HSE06 run on D019 Fe3Sn, uniaxial [1-100] strain of +0.5% finished: magnetic moment = 2.18 μB per atom; vs experiment: Fe3Sn (P63/mmc): net moment 1.7 μB/atom (at 2 K, by SQUID magnetometry, on a single crystal)
r2SCAN+U run on Cl3FK2Ni (space group Immm, No. 71) finished: magnetic moment = 0.00 μB per atom
r2SCAN+rVV10 run on K2Zr7Cl18 (potassium zirconium chloride) (space group P-1, No. 2) finished: magnetic moment = 0.00 μB per atom
r2SCAN run on MnNiAs (space group Pnma) finished: magnetic moment = 1.33 μB per atom